CoB (Pnma): theory against experiment

Volume. Calculations give 7.79 Å³/atom with the RPA on the volume (on r2SCAN's orbitals), 7.41 Å³/atom with PBE0, 7.518 Å³/atom with PBEsol, 7.74 Å³/atom with PBE, 7.827 Å³/atom with optPBE-vdW, 7.416 Å³/atom with HSE06, 7.337 Å³/atom with LDA, 8.05 Å³/atom with BLYP, 8.16 Å³/atom with vdW-DF2, 7.553 Å³/atom with r2SCAN, 7.56 Å³/atom with PET-OMATPES (a learned potential that was trained on r2SCAN), at its own relaxed structure and not DFT's, 7.89 Å³/atom with RPBE, 7.735 Å³/atom with SevenNet-0 (machine-learned potential) and 7.77 Å³/atom with PET-OMat (a learned potential that was trained on PBE), at its own relaxed structure and not DFT's. In the lab it is 7.86 Å³/atom (diffraction).

Lattice thermal conductivity at 300 K. Calculations give 37 W/(m K) with r2SCAN. Experiment gives 17 W/(m K) (thermal conductivity).

Melting point. Calculations give 1878 K with r2SCAN. Measurements give 1460 °C, or 1733 K (orthorhombic) and 1500 °C, or 1773 K (FeB type).

Density. Calculations give 7.67 g/cm³ with r2SCAN, 7.71 g/cm³ with r2SCAN+rVV10, 7.702 g/cm³ with PBEsol, 7.859 g/cm³ with LDA, 7.48 g/cm³ with PBE and 7.42 g/cm³ with BEEF-vdW. Measurements give 7.25 g/cm³ (single crystal, 291 K, specific gravity) and 7.29 g/cm³.

Heat capacity at 300 K. Calculations give 36.4 J/(K mol CoB) with a learned potential, quasi-harmonic to first order, at constant pressure, without any electrons' part, on a structure that the potential relaxed and DFT didn't, 36.6 J/(K mol CoB) with r2SCAN, quasi-harmonic to first order, at constant pressure, with the electrons' part, if any, 36.2 J/(K mol CoB) with PBEsol, 36.6 J/(K mol CoB) with PBEsol, quasi-harmonic to first order, at constant pressure, with the electrons' part, if any, 36.4 J/(K mol CoB) with r2SCAN and 35.66 J/(K mol CoB) with PET-OMAD-S (machine-learned potential). Experiment gives 34.6 J/(mol K) (heat capacity, B27, 298 K).

Band gap. Calculations give 0.00 eV with LAK, 0.00 eV with mBJ, 0.00 eV with r2SCAN, 0.00 eV with vdW-DF-cx, 0.00 eV with rev-vdW-DF2, 0.08 eV with HSE06, 0.00 eV with optB88-vdW, 0.00 eV with WC, 0.07 eV with HSE06+D3, 0.00 eV with r2SCAN-L, 0.00 eV with LDA, 0.54 eV with PBE0, 0.00 eV with PBE and 0.00 eV with PBEsol. In the lab it is 0 eV (a metal, no gap).

Entropy at 300 K. Calculations give 29.62 J/(K mol CoB) with PBEsol and 29.16 J/(K mol CoB) with PET-OMAD-S (machine-learned potential). In the lab it is 30.6 J/(mol K) (standard entropy, 298 K).

Debye temperature. Calculations give 781.5 K with r2SCAN, 755.7 K with PET-OMat-S (machine-learned potential), 778.8 K with PET-OMAD-S (machine-learned potential), 813.3 K with HSE06 and 780.2 K with PBEsol. Experiment gives 696 K (calorimetric, low-temperature specific heat).